Calculated properties

When CuPdF4 in P21/c is calculated with r2SCAN+U, the field gradient Vzz (Cu) is -16.3 ×10²¹ V/m², the field gradient's asymmetry (Cu) is 0.08, the quadrupole coupling size (Cu) is 86.6 MHz and the highest NQR line (Cu) is 43.3 MHz.

When Ag2CdSiS2Se2 in Fmm2 is calculated with DFT-HSE06, the formation energy is -0.52 eV per atom.

When Sr5Ga4 in C2/m is calculated with DFT-r2SCAN, the bulk modulus is 26 GPa.

When tetragonal InTe in I4/mcm (+0.8% uniaxial strain along [001]) is calculated with rev-vdW-DF2, the calculated band gap is 0.00 eV. In the lab, unstrained InTe (I4/mcm) shows a band gap of 0.22 eV (polycrystal, optical absorption).

When orthorhombic LaTaO4 is calculated with DFT-PBEsol, the volume is 13.5 Å³ per atom. In the lab, LaTaO4 (Cmc21) shows a volume of 13.63 Å³/atom (diffraction).

We ran DFT-r2SCAN on Y2Pd2Cu in C2/m and found that its states at the Fermi level is 0.51 per eV per atom.

When Fe4Ru7PdSn4 in P-43m is calculated with DFT-r2SCAN, the shear modulus is 98 GPa and the Young's modulus is 254 GPa.

When KCrSnS4 in Pm (for T = 300 K) is calculated with DFT-r2SCAN, the median speed (heat carriers along the worst direction) is 1.7 km/s and the median lifetime (heat carriers along the worst direction) is 16 ps.

When p-type transport in Lu2MgGe2 in P4/mbm is calculated with HSE06+SOC, the Seebeck coefficient at 900 K (doping 1e+18 per cm³) is 7 μV/K, the Seebeck coefficient at 900 K (doping 1e+19 per cm³) is 7 μV/K, the Seebeck coefficient at 900 K (doping 1e+20 per cm³) is 7 μV/K and the Seebeck coefficient at 900 K (doping 1e+21 per cm³) is 6 μV/K.

We ran r2SCAN+rVV10 on C4H10CaN2O5 in P-1 and found that its formation energy is -0.91 eV per atom.

When La4PTe2Se in P2/m (on the lattice of La4PTe2S) is calculated with DFT-r2SCAN, the bulk modulus is 72 GPa.

We ran r2SCAN+rVV10 on K3CuS2 in R-3c and found that its mean phonon frequency (K) is 113 cm-1, its mean phonon frequency (Cu) is 145 cm-1 and its mean phonon frequency (S) is 198 cm-1.

We ran r2SCAN+U on Fe2OBr2 in Fddd and found that its volume is 18.8 Å³ per atom.

When Sr2Ni2Ru2Si3Ge in C2 (-1.5% equibiaxial strain in (001)) is calculated with DFT-r2SCAN, the lowest optical phonon at the zone centre (negative if imaginary) is 119.4 cm⁻¹.

We ran DFT-r2SCAN on Sc4GeTe2S in P2/m and found that its volume is 22.3 Å³ per atom.

When BaPdIn5 in P4/mmm is calculated with DFT-r2SCAN, the volume is 26.6 Å³ per atom.

When Be2PN3 in Cmc21 is calculated with DFT-r2SCAN (remark: signs depend on the cell's orientation), the ions' part of the Pockels coefficient (r33) is 1.06 pm/V, the ions' part of the Pockels coefficient (r13) is -0.27 pm/V, the ions' part of the Pockels coefficient (r51) is -0.26 pm/V, the ions' part of the Pockels coefficient (r42) is -0.23 pm/V and the ions' part of the Pockels coefficient (r23) is -0.25 pm/V.

When a neutral Si vacancy (site 2 of 3) in CoSi4 in P3121 (30-atom cell) is calculated with DFT (LDA) (remark: doubtful: the average over energy may be far from the value at the Fermi level itself, and can even change the other way), the density of states within about 0.4 eV of the Fermi level is 0.271 states/eV per atom.

We ran HSEsol on CTe2 in Pbcn (+0.8% equibiaxial strain in (001)) (remark: doubtful) and found that its electron effective mass is 0.74 electron masses.

We ran r2SCAN+SOC on Ba5Re3O15F in P63cm and found that its valence spin splitting is 0.00 meV and its conduction spin splitting is 0.00 meV.

We ran r2SCAN+rVV10 on scandium fluoride (110) (Pm-3m) covered by barium hexafluorogermanate (01-12) (R-3m) and found that its work of separation is 0.97 J/m², its shortest distance across is 2.10 Å and its interface dipole is -2.04 eV.

When Sr3HgIn in Cmcm is calculated with DFT-r2SCAN, the interband ε2 (3 eV) is 4.0 and the interband ε2 (5 eV) is 3.9.

When Rb2TiWN4 in I-4 is calculated with DFT-r2SCAN, the calculated smallest direct gap is 2.161 eV.

When CuNbF6 in R-3 is calculated with DFT-r2SCAN, the energy above hull is 24 meV/atom, the cohesive energy is 4.77 eV/atom and the density is 4.10 g/cm³.

When RbTl2PuF6 in P21/c is calculated with DFT-r2SCAN, the sizes of spin moments (with spin-orbit coupling, Pu) is 4.22 μB and the net spin moment (with spin-orbit coupling) is 4.86 μB per formula unit.

When a MnPt8(100) slab in I4/mmm (half a layer of Pt termination above MnPt2) is calculated with DFT-r2SCAN, the work function is 5.08 eV.

We ran DFT-HSE06 on AcGeIrO6 in P-31c and found that its sizes of the largest moments within atomic spheres (Ir) is 0.91 μB and its sizes of the largest moments within atomic spheres (O) is 0.10 μB.

We ran DFT-r2SCAN on an Ac2MgGeO6(11-20) slab in R32 and found that its surface energy is 1.35 J/m².

We ran r2SCAN+rVV10 on ZnCoSe2 in P-4m2 and found that its bulk modulus is 67 GPa.

When FeIrO5 in P-1 is calculated with r2SCAN+U, the states at the Fermi level per eV per atom of its element (Fe 3d) is 0.21, the states at the Fermi level per eV per atom of its element (Ir 5d) is 0.75 and the states at the Fermi level per eV per atom of its element (O 2p) is 0.27.

When RhPCl2 in P3m1 is calculated with r2SCAN+rVV10, the formation energy is -0.98 eV per atom.

We ran r2SCAN+rVV10 on CuIn2Se3S in P1 and found that its absorption of a small sphere in water (400 to 700 nm) is 4.8 μm²/μm³ and its absorption of a small sphere in water (700 to 1350 nm) is 14 μm²/μm³.